{"formula": "MgCd4S2Se3", "sg": "Imm2", "xc": "PBEsol", "remark": "doubtful", "mean electronic dielectric constant ε∞": 6.599, "long-wavelength refractive index n∞ averaged over polarisation directions": 2.569}
{"formula": "HgCu₂SiS₄", "sg": "Pmn2₁, no. 31", "xc": "PBEsol", "remark": "doubtful", "hole effective mass (harmonic mean over directions) [m_0]": 0.444}
{"formula": "MnF₄", "sg": "C2/c, no. 15", "xc": "r2SCAN+U+rVV10", "ΔE_hull [meV atom⁻¹]": 12, "ρ [g/cm³]": 3.80}
{"formula": "C18H14Cl2CoN4", "sg": "Pc", "xc": "r2SCAN+rVV10", "magnetic moment at the Co site [μB]": 2.39}
{"formula": "M′-type TaSmO₄", "case": "p-type conduction", "xc": "HSE06", "(S²σ/τ)_max at T = 300 K [×10¹⁰ W/(m K² s)]": 6.9, "(S²σ/τ)_max at T = 600 K [×10¹⁰ W/(m K² s)]": 22, "(S²σ/τ)_max at T = 900 K [×10¹⁰ W/(m K² s)]": 35}
{"formula": "CrB-type CaSi", "sg": "Cmcm", "xc": "r2SCAN", "average volume per atom [Å³ per atom]": 23.7, "measured": "volume = 24.22 Å³/atom (diffraction)"}
{"formula": "Mo₃Fe₂NaO₁₂", "sg": "P-1, no. 2", "xc": "r2SCAN+U", "ΔE_hull [meV atom⁻¹]": 9, "ρ [g/cm³]": 3.92}
{"formula": "Sc3AgO", "sg": "Cmcm", "xc": "r2SCAN", "mean net atomic charge of Sc from Bader analysis [e]": 1.33, "mean net atomic charge of Ag from Bader analysis [e]": -2.21, "mean net atomic charge of O from Bader analysis [e]": -1.58}
{"formula": "TlNbSe3", "sg": "P212121", "xc": "r2SCAN+rVV10", "magnetic moment per atom [μB/atom]": 0.00}
{"formula": "C₁₅H₁₂Cl₂N₂", "sg": "P-1, no. 2", "xc": "r2SCAN+rVV10", "⟨V_Bader⟩(C) [Å^3]": 9.8, "⟨V_Bader⟩(H) [Å^3]": 6.3, "⟨V_Bader⟩(N) [Å^3]": 11.4, "⟨V_Bader⟩(Cl) [Å^3]": 30.3}
{"formula": "WMo2Te4S2", "sg": "P3m1", "xc": "r2SCAN+rVV10", "imaginary part of the interband dielectric function at 3 eV": 14, "imaginary part of the interband dielectric function at 5 eV": 14}
{"formula": "FeLa₃SiS₇", "sg": "P6₃, no. 173", "case": "(10-10) slab, terminated by half a plane of Fe over S", "xc": "r2SCAN", "Fe surface-atom displacement along the outward normal, referenced to the slab center [Å]": -0.67}